Computed values

| Crystal | Space group | Functional | Result | experiment |
|---|---|---|---|---|
| GaPdTb | Pnma | r²SCAN | permittivity at 633 nm (ε1) -5.7; permittivity at 633 nm (ε2) 13 | - |
| Mn3Ni3Sn2 | R3m | r²SCAN | net magnetic moment 0.00 μB per atom | Ni1.5Mn1.5Sn (alloy, Fm-3m): saturation moment per atom 1 μB (3 K, SQUID M(H) extrapolated from 7 T to zero field) |